Values from experiment

composition	magnetic order (measured)
CuSe2O5 (C2/c, monoclinic, 6 K)	antiferromagnetic
DyMn6Sn6 (P6/mmm, with the Dy moments opposed to the Mn moments, at 20 K, by circular-dichroic photoemission, on a single crystal)	ferrimagnetic
Sr2MnMoO6 (P21/c, of the Mn moments, for Mn)	antiferromagnetic
Ho2Mo3Si4 (P21/c, of the Ho moments, from the magnetic susceptibility, on a polycrystal, for Ho)	antiferromagnetic
SmMnO3 (Pnma, of the Mn moments, in an A-type pattern, at low temperature, for Mn)	antiferromagnetic
LiFeP (P4/nmm, down to 4.2 K, by Mössbauer spectroscopy, on a powder)	none
ZnV2O4 (Fd-3m, in the slightly tetragonal phase below 51 K, at 1.8 K, by neutron diffraction, on a powder)	antiferromagnetic